| formula | space group | case | functional | linear-response Curie temperature T$_{C}$ [K] | experiment |
|---|---|---|---|---|---|
| tetragonal Sr$_{3}$FeO$_{5}$ | P4/mmm | transition: Curie | r2SCAN linear response, Monte Carlo | 472 | - |
| tetragonal CdNi$_{2}$O$_{4}$ | I4$_{1}$/a | transition: Curie | PBE+U linear response, Monte Carlo | 81 | - |
| TiNiSi-type MnNiSi | - | transition: Curie | r2SCAN linear response, Monte Carlo | 862 | Curie temperature = 615 K (TiNiSi type) |
| cubic Co$_{2}$MnGe | Fm-3m | transition: Curie | PBE linear response, Monte Carlo | 997 | Curie temperature = 905 K |
| orthorhombic MnSI | Pmmn | transition: Curie | r2SCAN linear response, Monte Carlo | 411 | - |
| GdCo3Ni2 | P6/mmm | transition: Curie | the spins' linear response (PBE+U, then classical Monte Carlo) | 841 | - |
| Ac2NiCoO6 | R-3 | transition: Curie | r2SCAN linear response, Monte Carlo | 277 | - |
| cubic Co$_{2}$TiSi | Fm-3m | transition: Curie | PBE linear response, Monte Carlo | 498 | Curie temperature = 380 K (L2_1) |
| tetragonal TaVO$_{4}$ | I4$_{1}$md | transition: Curie | PBE+U linear response, Monte Carlo | 65 | - |
| nickel scandium ruthenium oxide (Ni₂ScRuO₆) | No. 146 | transition: Curie | r2SCAN linear response, Monte Carlo | 467 | - |
| cubic CsCo$_{2}$O$_{6}$ | Fd-3m | transition: Curie | r2SCAN linear response, Monte Carlo | 374 | - |
| cubic Fe$_{7}$Ni | Im-3m | transition: Curie | PBE linear response, Monte Carlo | 889 | - |
| tetragonal CsCoFeO$_{4}$ | I-4 | transition: Curie | r2SCAN linear response, Monte Carlo | 1572 | - |
| orthorhombic LiCoPdF$_{6}$ | Cmmm | transition: Curie | r2SCAN linear response, Monte Carlo | 233 | - |